At the MACE-MPA-0 (machine-learned potential) level, RhLiNa2H6 in Fm-3m shows a Voigt–Reuss–Hill shear modulus of 29.15 GPa, a VRH Young's modulus of 71.64 GPa, a stiffness matrix element C11 of 73.95 GPa, a stiffness matrix element C12 of 29.03 GPa, a stiffness matrix element C44 of 34.71 GPa and a Poisson's ratio (Voigt–Reuss–Hill average) of 0.229.
According to r²SCAN, BiAu2Ca3 in P-3m1 (remark: metallic, and in good metals electrons carry most of the heat) has a bulk modulus divided by modulus of rigidity of 2.17, a P-wave velocity V_P of 3.00 km/s, a shear wave velocity of 1.61 km/s, an average elastic wave velocity v_m of 1.79 km/s, a Debye temperature of 179 K and a κ_L,min of 0.39 W/(m K).
At the HSE06 + SOC level, holes in ZrPtBa2O6 in Fm-3m shows a maximum PF/τ at room temperature of 16 ×10¹⁰ W/(m K² s), a maximum PF/τ at 600 K of 30 ×10¹⁰ W/(m K² s) and a maximum PF/τ at 900 K of 35 ×10¹⁰ W/(m K² s).
At the r²SCAN+rVV10 level, glassy silicon boron oxynitride (B/(Si+B) = 0.21, N/(N+O) = 0.18) (remark: a learned potential made the glass) shows a harmonic specific heat at 100 K of 0.248 kJ/(kg K), a harmonic specific heat at 150 K of 0.400 kJ/(kg K), a harmonic specific heat at 200 K of 0.532 kJ/(kg K), a harmonic specific heat at 250 K of 0.647 kJ/(kg K), a harmonic specific heat at room temperature of 0.745 kJ/(kg K) and a harmonic specific heat at 400 K of 0.899 kJ/(kg K).
According to r²SCAN, Zn3PdBa2Ge4 in P-4m2 has a number of 5p electrons per barium atom in filled states of 6.0, a normalized first moment of the occupied Ba 5p projected density of states about E_F of -13.32 eV, a number of 4d electrons per palladium atom in filled states of 9.4, a normalized first moment of the occupied Pd 4d projected density of states about E_F of -3.01 eV, a number of 3d electrons per zinc atom in filled states of 10 and a normalized first moment of the occupied Zn 3d projected density of states about E_F of -7.43 eV.
According to GFN1-xTB (tight binding), CoSi2 in I4/mcm (at 6 GPa) has a V/N of 12.6 Å^3/atom. As measured, CoSi2 (Fm-3m) at ambient pressure has a volume of 12.87 Å³/atom (diffraction).
According to r²SCAN shifted to the HSE06 gap, BiBaO3 in R3 has a threshold energy for direct absorption of 1 per micrometer of 2.85 eV, a calculated offset of the absorption onset above the band gap of 0.09 eV, a threshold energy for direct absorption of 10 per micrometer of 2.85 eV, a 589 nm absorption coefficient due to k-conserving transitions of 0.00 per μm and a theoretical maximum power conversion efficiency of a 0.5 μm thick solar cell from direct absorption of 4.9 %.
According to r²SCAN, RhZn2O4 in P4_122 has a bulk modulus divided by modulus of rigidity of 3.01, a P-wave velocity V_P of 6.28 km/s, a shear wave velocity of 3.01 km/s, an average elastic wave velocity v_m of 3.39 km/s, a Debye temperature of 455 K and a κ_L,min of 1.4 W/(m K).